Computed values

Within DD-r2SCANH with spin-orbit coupling, rock-salt SrTe is found to have a theoretical band gap of 2.80 eV. Experimentally, SrTe (Fm-3m) has a smallest direct gap of 3.6 eV (optical spectroscopy).
Within GGA-PBEsol, rock-salt SrS (at 2 gigapascals) is found to have a theoretical smallest direct gap of 2.688 eV. Experimentally, SrS (NaCl structure, Fm-3m) at ambient pressure has a smallest direct gap of 4.83 eV (2 K, at X).
Within GGA-PBEsol, ordered Hg₀.₅Zn₀.₅Te (space group P3m1, #156) is found to have a shear modulus (Hill average) of 17.20 GPa, a Young's modulus (Hill average) of 45.72 GPa, an elastic constant C11 of 66.67 GPa, an elastic constant C12 of 34.66 GPa, an elastic constant C13 of 28.37 GPa and an elastic constant C33 of 85.78 GPa.
Within PBE0, K₂Mg(CO₃)(HCO₃)₂·H₂O (space group P1, #1) is found to have a magnetic moment of 0.00 μB per atom.
Na2BeF4 (space group P21/c) was studied in r²SCAN, where its formation energy equals -3.25 eV per atom.
Within r²SCAN, Ta4FeGe (space group P4/mcc) is found to have a volume of 16.3 Å³ per atom.
rock-salt NaCl (space group Fm-3m) (+1.5% biaxial strain in the (001) plane) was studied in GW (G₀W₀@PBE), where its theoretical band gap equals 7.98 eV. Measurements on unstrained NaCl (NaCl structure, Fm-3m) find a band gap of 8.6 eV.
Within BEEF-vdW, Al₈Cu₄Zr (space group I4/mmm, #139) is found to have a formation energy of -0.25 eV per atom.
Within rigid-ion Morse (force field), ordered Mg₀.₅Zn₀.₅O (space group P-4m2, #115) (ε_biax = +1.5% in the (001) plane, all other strains zero) is found to have an energy relative to the unstrained cell of 4.483 meV/atom and a mean in-plane stress, positive in tension of 3.890 GPa.
Within GGA-PBEsol, zinc-blende BeTe is found to have a volume of 22.1 Å³ per atom.
Within r2SCAN+rVV10, Li (space group Fm-3m) is found to have a volume of 20.4 Å³ per atom. When it is measured, the volume is 21.35 Å³/atom (diffraction).
ZnPt (space group P-6m2) (on the lattice of LiPt) was studied in PW91, where its density of states within about 0.2 eV of the Fermi level equals 0.493 states/eV per atom, its mean Fermi velocity equals 7.245 10⁵ m/s, its Drude plasma energy (mean over directions) equals 8.159 eV, its Drude plasma energy (in the basal plane) equals 7.438 eV, its Drude plasma energy (along c) equals 9.437 eV and its resistivity times mean free path, ρλ (mean over directions) equals 6.929 10⁻¹⁶ Ω m².